HSE06 with spin–orbit coupling predicts that anti-Ruddlesden-Popper Ba4Bi2O has a maximum hole effective mass over all directions of 4.6 m_0, a valence-band density-of-states effective mass of 0.33 m_0 and a hole effective density of states (Nv) at room temperature of 4.7e+18 cm⁻³.
HSE06 predicts that BaTiAs2S8 [P-3] has a calculated band gap of 1.37 eV.
r2SCAN+U gives RbTiF4 [Cmcm] a m_e* (DOS) of 30 m_0, a CB effective density of states at room temperature of 4.2e+21 cm⁻³, an energy difference from the first conduction band to the next with the same spin of 0.00 eV, a m_h of 14 m_0, a valence-band density-of-states effective mass of 15 m_0 and a hole effective density of states (Nv) at room temperature of 1.5e+21 cm⁻³.
HSE06 with spin–orbit coupling gives holes in BaSrTe2 [R-3m] a Seebeck coefficient α for a doping density of 1e+18/cm³ at 600 K of 560 μV/K, a Seebeck coefficient α for a doping density of 1e+19/cm³ at 600 K of 363 μV/K, a Seebeck coefficient α for a doping density of 1e+20/cm³ at 600 K of 180 μV/K and a Seebeck coefficient α for a doping density of 1e+21/cm³ at 600 K of 61 μV/K.
r²SCAN predicts that O6 Sc1 W1 Y1 [#163] has a hole effective mass in the ab plane of 6.6 m_0 and an effective hole mass along the crystallographic c axis of 2.9 m_0.
r²SCAN predicts that Sc2RuSi2 [C2/m] has an interband ε_2 at 0.5 eV of 34, an interband ε_2 at 0.75 eV of 40, an interband ε_2 at 1 eV of 31, an interband ε_2 at 1.25 eV of 25, an interband ε_2 at 1.5 eV of 20 and an interband ε_2 at 2 eV of 17.
r²SCAN gives Fe13 Zn3 [#38] a maximum on-site magnetic moment of 2.87 Bohr magnetons, a saturation magnetic polarisation J_s of 2.06 T, a modulus of the electron spin polarization P(E_F) of 49 % and an energy change from FM to the most stable non-FM ordering of 88 meV per magnetic atom.
PBEsol gives MgVPd14 [P4/mmm] a lattice parameter a of 5.473 Å and a lattice parameter c of 7.731 Å.
r2SCAN+rVV10 predicts that Cr2Te2Se [R-3m] has an E above hull of 52 meV per atom, a cohesive energy (E_coh) of 3.57 eV/atom, a volumetric mass density of 6.13 g/cm^3 and a ΔH_f (incl. SOC) of -0.525 eV/atom.
HSE06 gives AlB2-type CrB2 [P6/mmm] a G (polycrystalline average) of 211 GPa, an isotropic Young's modulus of 490 GPa, a ν_iso of 0.160, a C11 of 651 GPa, a C12 of 109 GPa and a C13 of 77.9 GPa. In experiments on CrB2 (P6/mmm), the shear modulus is 175 GPa (single crystal, 300 K, rectangular parallelepiped resonance), the Young's modulus is 540 GPa, the Poisson's ratio is 0.207 (300 K, Hill average of measured elastic constants), the C11 is 583.7 GPa (single crystal, 300 K, rectangular parallelepiped resonance), the C12 is 117.3 GPa (single crystal, 300 K, rectangular parallelepiped resonance) and the C13 is 119.7 GPa (single crystal, 300 K, rectangular parallelepiped resonance).
HSE06 gives C4H8N2NiO6 [P21/c] a calculated band gap of 5.65 eV.
r²SCAN predicts that the C49 TiSi2(150) surface has an electron work function of 4.46 eV. In experiments on TiSi2 (Fddd), the work function is 3.95 eV.
PBEsol predicts that As2 O7 Zn2 [#12] (using the Mn2As2O7 cell parameters) has a lowest optical phonon frequency at Γ (imaginary shown as negative) of -74.93 cm^-1.
HSE06 gives electrons in HoAs [Fm-3m] a maximum power factor divided by relaxation time at room temperature of 1.9 ×10¹⁰ W/(m K² s), a maximum power factor divided by relaxation time at 600 K of 7.6 ×10¹⁰ W/(m K² s) and a maximum power factor divided by relaxation time at 900 K of 16 ×10¹⁰ W/(m K² s).
r2SCAN+rVV10 with HSE06 band edges predicts that an Ir(110) contact on Ag2GeO3(001) (remark: this method failed a lab check: a barrier's change between two metals on one substrate) has a Φ_Bn of 0.26 eV and a Φ_Bp of 0.98 eV.
r2SCAN+rVV10 and r2SCAN predicts that Cd1 Mg1 S1 Se1 [#156] (remark: signs depend on the cell's orientation) has an e15 coefficient of 0.16 C m⁻², an e22 coefficient of -0.07 C m⁻², an e31 coefficient of 0.22 C m⁻² and an e33 coefficient of -0.45 C m⁻².
r²SCAN predicts that Cu2 Ga3 Hf1 [#65] has a N(E_F) including spin-orbit coupling of 0.31 per eV per atom.
HSE06 predicts that a pair made of substitutional Fe on the Ga site and substitutional Ca on the Ga site in monoclinic Ga2O3 has a μ_spin(q = +1) of 3 Bohr magnetons, a μ_spin(q = 0) of 4 Bohr magnetons and a μ_spin(q = -1) of 5 Bohr magnetons.
r²SCAN predicts that C3 Cl1 Sr1 [#11] has a G of 65 GPa and a Young modulus of 161 GPa.
r²SCAN predicts that Ba2 In1 Sr1 [#82] has an E above hull of 54 meV per atom, a cohesive energy (E_coh) of 2.36 eV/atom and a volumetric mass density of 4.07 g/cm^3.
r²SCAN gives Ca5 Ga6 O14 [#36] a m_e* (DOS) of 0.40 m_0, a CB effective density of states at room temperature of 6.3e+18 cm⁻³, an energy of the next conduction band above the lowest one of 1.30 eV, a m_h of 4.7 m_0, a valence-band density-of-states effective mass of 7.9 m_0 and a hole effective density of states (Nv) at room temperature of 5.6e+20 cm⁻³.
r2SCAN+rVV10 predicts that a CaGa4O7(100)/SnO2(101) junction has a work of separation W_sep of 2.45 J/m^2, a minimum interfacial distance of 1.91 Å and an interface dipole of -0.791 eV.
HSE06 predicts that Ge4 S1 Se2 Te1 [#6] (applied [010]–[100] shear of +3%) has a calculated lowest direct bandgap of 1.165 eV.
HSE06 gives Cs1 Ni1 Pa1 Te3 [#11] a magnitude of the largest Ni magnetic moment within atomic spheres of 0.86 Bohr magnetons and a magnitude of the largest Pa magnetic moment within atomic spheres of 0.72 Bohr magnetons.
r²SCAN predicts that Al1 Ga1 S3 [#155] has a harmonic average of the effective mass of holes over crystal directions of 0.624 m_0, an isotropic shear modulus μ (Hill approximation) of 46.69 GPa, a Young's modulus (Voigt–Reuss–Hill average) of 121.6 GPa, a C11 of 178.7 GPa and a C12 of 79.64 GPa.
GFN1-xTB (tight binding) predicts that As5 Ga6 P1 [#115] has a volume per atom of 23.8 Å3/atom.
r²SCAN predicts that Ge1 P4 Rb2 Zn3 [#21] has a m_e* (DOS) of 0.45 m_0, a CB effective density of states at room temperature of 7.5e+18 cm⁻³, an energy of the next conduction band above the lowest one of 1.40 eV, a m_h of 0.63 m_0, a valence-band density-of-states effective mass of 2.4 m_0 and a hole effective density of states (Nv) at room temperature of 9.5e+19 cm⁻³.
r²SCAN predicts that Ba2AlUS6 [Fm-3m] has a volume per atom of 24.5 Å3/atom.
MS0 gives the (100) surface of TaIr5 [Cmmm] (5.8 Å film) an electron work function of 5.16 eV.
r2SCAN+rVV10 with HSE06 band edges predicts that substitutional In on the Sn site in O3 Sn1 Ti1 [#11] (defect formation energy minimized over growth conditions) has a formation energy with the Fermi level at midgap of 0.68 eV.
HSE06 with spin–orbit coupling predicts that holes in Ga2AlTe3 [C2/m] has a Seebeck coefficient α for a doping density of 1e+18/cm³ at room temperature of 499 μV/K, a Seebeck coefficient α for a doping density of 1e+19/cm³ at room temperature of 304 μV/K, a Seebeck coefficient α for a doping density of 1e+20/cm³ at room temperature of 124 μV/K and a Seebeck coefficient α for a doping density of 1e+21/cm³ at room temperature of 26 μV/K.
r²SCAN gives Ge1 In1 Ni2 [#11] a d_NN(Ni–Ge) of 2.36 Å and a d_NN(Ni–In) of 2.68 Å.